Q: What does DFT (PBE) give for zircon GdVO4?
A: The B_0 is 119 GPa.
Experiment gives GdVO4 (I41/amd) a bulk modulus of 114.6 GPa (powder, ultrasonic measurements).

Q: What does SevenNet-0 (machine-learned potential) give for CsScGeBr6 (space group P312)?
A: The lowest ω_opt(Γ) (< 0 if imaginary) is -39.18 1/cm.

Q: What does HSE06 with spin–orbit coupling give for holes in Sn2Sb2Te4S (space group P-3m1)?
A: The S (600 K, doping 1e+18 cm⁻³) is 131 uV/K, the S (600 K, doping 1e+19 cm⁻³) is 242 uV/K and the S (600 K, doping 1e+20 cm⁻³) is 172 uV/K.

Q: What does r2SCAN meta-GGA give for Ga3 Hf1 (space group #221)?
A: The average volume of hafnium atoms by Bader partitioning is 14.8 Å³ and the average volume of gallium atoms by Bader partitioning is 17.4 Å³.

Q: What does r2SCAN meta-GGA give for In1 Rh8 Sb2 (space group #71)?
A: The average volume of rhodium atoms by Bader partitioning is 16.2 Å³, the average volume of indium atoms by Bader partitioning is 13.5 Å³ and the average volume of antimony atoms by Bader partitioning is 16.9 Å³.

Q: What does r2SCAN+D3 give for Eu (space group #229) (remark: in the listed cell's axes, as a mean over any domains of the calculated Cmme structure)?
A: The elastic stiffness constant C11 is 22.5 GPa, the elastic stiffness constant C12 is 12.9 GPa, the elastic stiffness constant C13 is 12.9 GPa, the elastic stiffness constant C33 is 22.5 GPa, the elastic stiffness constant C44 is 17.1 GPa and the elastic stiffness constant C66 is 17.1 GPa.

Q: What does SCAN+rVV10 give for ordered Sr0.5Ca0.5Ga (space group #38)?
A: The calculated energy gap is 0.0 eV.

Task: estimate the HSE06 hybrid DFT result for S1 W1 (space group #109).
Answer: lowest ω_opt(Γ) (< 0 if imaginary) 34.65 1/cm

Q: What does DFT-LDA give for S5 Te1 Ti1 V2 (space group #156)?
A: The net magnetic moment μ is 0.1 μB per atom.

Q: What does r2SCAN meta-GGA give for O7 Sr2 Ta2 (space group #12) (evaluated at temperature T = 300 K)?
A: The a-axis lattice thermal conductivity is 3.6 W/(m·K), the κ_L along b is 3.1 W/(m·K) and the lattice thermal conductivity along the c axis is 3.6 W/(m·K).

Q: What does revPBE give for zinc-blende ZnS (space group F-43m)?
A: The formation energy from the elements is -0.8 eV/atom.
Experimentally, it has a formation enthalpy of -205.2 kJ/mol, or -1.063 eV/atom (cubic, 298 K).

Task: estimate the r2SCAN meta-GGA result for Ho3 Nd1 S6 (space group #11).
Answer: elastic constant C46 0.0 GPa

Q: What does r2SCAN+rVV10 give for C21H28N2O6 (space group P1)?
A: The electron effective mass is 39.00 mₑ.

Q: What does r2SCAN+rVV10 give for γ-AlO(OH) (space group #36)?
A: The electron effective mass along the a axis is 0.44 mₑ, the electron mass parallel to the b-axis is 0.45 mₑ and the m_e* along c is 0.49 mₑ.

Q: What does r2SCAN meta-GGA give for CaRhTeO6 (space group P-31c)?
A: The modulus of the Rh atomic spin moment with SO coupling is 0.50 μ_B and the net spin magnetic moment including spin–orbit interaction is 0.99 μB per formula unit.

Task: estimate the r2SCAN+rVV10 result for C11H11N3S2 (space group P-1).
Answer: shear modulus of elasticity 5.8 GPa, Young's modulus (Y) 15.1 GPa, Poisson's ratio (μ) 0.31, crystallographic density D_x 1.51 g/cm³, inverse volume compressibility 12.0 GPa and A^U 4.6

Q: What does r2SCAN meta-GGA give for Ag1 Cr1 O4 (space group #63) (remark: has imaginary modes; may be too low, without LO-TO splitting)?
A: The highest phonon frequency ω_max is 887 1/cm.

Task: estimate the the Bethe-Salpeter equation (on r2SCAN's bands) result for Ba1 Mg2 N4 W1 (space group #121).
Answer: BSE-calculated electron–hole binding energy of the lowest-lying spin-singlet exciton 0.472 eV, E(S_1) − E(T_1) 76.7 meV, lowest bright exciton oscillator strength for optimally polarised light 1.1 per nm³, total oscillator strength per unit volume of the lowest-energy bright exciton 0.76 per nm³, E(first non-dark singlet) − E(S_1) 0.000 meV and energy spacing from the lowest singlet (S_1) to the first bright excitonic state 0.000 meV

Q: What does r2SCAN meta-GGA give for marcasite FeTe2?
A: The weighted surface energy of the Wulff shape is 0.77 J m-2, the Wulff area fraction of the main facet family is 60 %, the flatness of the minimum-surface-energy crystal shape is 1.15, the elongation ratio of the Wulff shape is 1.17, the sphericity of the Wulff shape is 0.88 and the energy of formation for a particle 5 nanometres in size is 0.074 eV/atom.

Q: What does r2SCAN meta-GGA give for In3 Mo1 Pt12 (space group #123)?
A: The modulus of the Mo atomic spin moment with SO coupling is 0.58 μ_B and the net spin magnetic moment including spin–orbit interaction is 0.59 μB per formula unit.

Q: What does r2SCAN meta-GGA give for ScGa7N8 (space group Cm) (remark: without LO-TO splitting)?
A: The highest optical phonon frequency at Γ is 711 1/cm.

Task: estimate the r2SCAN+rVV10 shifted to the HSE06 gap result for C11H17CoNO7S2 (space group C2/c).
Answer: direct absorption edge (α = 1 μm⁻¹) 3.48 eV, calculated onset–gap separation (E_onset − E_gap) 0.00 eV, direct absorption edge (α = 10 μm⁻¹) 3.82 eV, absorption coefficient at 589 nm from direct transitions 0.00 per μm and ideal solar conversion efficiency of a 0.5 micron thick PV cell without phonon-assisted absorption 0.9 %

Task: estimate the a photodiode's simulation (drift-diffusion, with HSE06's gap and carriers and r2SCAN's spectrum) result for Ag2 Be1 Ge1 Se4 (space group #82) (remark: for evenly absorbed light, since the calculation absorbs none).
Answer: photodiode cut-off frequency 18.28 GHz and J_sat 6352.3 A/cm²

Task: estimate the r2SCAN meta-GGA result for Pt2NiGe (space group Fmmm).
Answer: average volume of platinum atoms by Bader partitioning 16.9 Å³, average volume of nickel atoms by Bader partitioning 10.4 Å³ and average volume of germanium atoms by Bader partitioning 11.4 Å³

Q: What does r2SCAN+U give for O10 P2 Pu1 Ra2 (space group #12)?
A: The Pu 6d orbital occupancy per atom is 1.6, the normalized first moment of the occupied Pu 6d projected density of states about the VBM is -3.90 eV, the Pu 5f orbital occupancy per atom is 4.8, the normalized first moment of the occupied Pu 5f projected density of states about the VBM is -1.87 eV, the P 3p orbital occupancy per atom is 1.1 and the normalized first moment of the occupied P 3p projected density of states about the VBM is -4.51 eV.

Task: estimate the DFT (PBEsol) result for Hf5 N4 (space group #166).
Answer: N(E) within ~0.2 eV of E_F 0.486 states/eV per atom

Q: What does r2SCAN+U give for Ba3 Ca1 Np2 O9 (space group #5)?
A: The modulus of the Np atomic spin moment with SO coupling is 1.63 μ_B.

Q: What does r2SCAN meta-GGA give for S8 Y1 Zr4 (space group #166)?
A: The wavelength of the reflectance dip is 750 nm and the reflectance at the dip is 9 %.

Task: estimate the r2SCAN meta-GGA result for the (10-11) surface of Ba1 Fe1 H8 Mg2 (space group #164) (top layer a half layer of Ba, then 2 H).
Answer: outward relaxation of surface Ba atoms relative to the slab center -0.21 Å

Q: What does r2SCAN+D3(BJ) give for Hf2 S3 Se5 Zr2 (space group #156) (+3% (0001) biaxial strain, out-of-plane dimension fixed) (remark: without LO-TO splitting)?
A: The highest optical phonon frequency at Γ is 304 1/cm.

Q: What does r2SCAN meta-GGA give for Na2Cd(SO4)2·2H2O (space group P21/c)?
A: The m_e* along c is 0.49 mₑ, the electron mass parallel to the b-axis is 0.61 mₑ and the m_e* (⊥ bc) is 0.68 mₑ.

Q: What does HSE06 hybrid DFT give for Cu3POSe3 (space group Cm)?
A: The ion-clamped dielectric constant is 7.18, the optical refractive index is 2.68, the birefringence magnitude is 0.336, the sub-bandgap reflectance is 0.208 and the electronic polarizability is 24.3 Å³ per formula unit.